DFT results

Experimentally, C3La2N6 (phase not stated) has a formation enthalpy of -229 kcal/mol, or -0.903 eV/atom (298 K). DFT (PBE) predicts that C3La2N6 (#12) has a formation energy of -0.75 eV/atom. PBE+D3(BJ) predicts that ordered InSb0.75As0.25 (#215) has a formation energy of -0.07 eV/atom. As measured, Co2TiO4 (Fd-3m) has a formation enthalpy of -1447 kJ/mol, or -2.1428 eV/atom (298 K). r²SCAN+rVV10 gives spinel dicobalt titanate (#227) a formation energy of -2.08 eV/atom. r²SCAN+rVV10 predicts that KInBr4 (Pnna) has a formation energy of -1.34 eV/atom. r2SCAN meta-GGA predicts that AlAs2In3Sb2 (#6) (remark: doubtful: it includes the strain energy of another functional's geometry) has a formation energy of -0.32 eV/atom. In the lab, SrO (Fm-3m) shows a formation enthalpy of -592 kJ/mol (298 K, Kubaschewski thermochemical tables). optB86b-vdW predicts that B1 strontium monoxide has a formation energy of -2.96 eV/atom. r2SCAN meta-GGA predicts that AuCuGd2Ge2 (#31) has a formation energy of -0.79 eV/atom. r²SCAN+U gives K2NiO3 (Imma) a formation energy of -1.23 eV/atom. When Na2CO3 (C2/m) is measured, the formation enthalpy is -1131 kJ/mol (298 K). r2SCAN meta-GGA predicts that natrite (disodium carbonate) has a formation energy of -1.88 eV/atom. r2SCAN meta-GGA predicts that Al2ReSi4V2 (#21) has a formation energy of -0.42 eV/atom. rSCAN predicts that Al2As2La (#164) (remark: doubtful: it includes the strain energy of another functional's geometry) has a formation energy of -0.66 eV/atom. DFT (PBE) predicts that hafnium germanate (#109) has a formation energy of -2.44 eV/atom.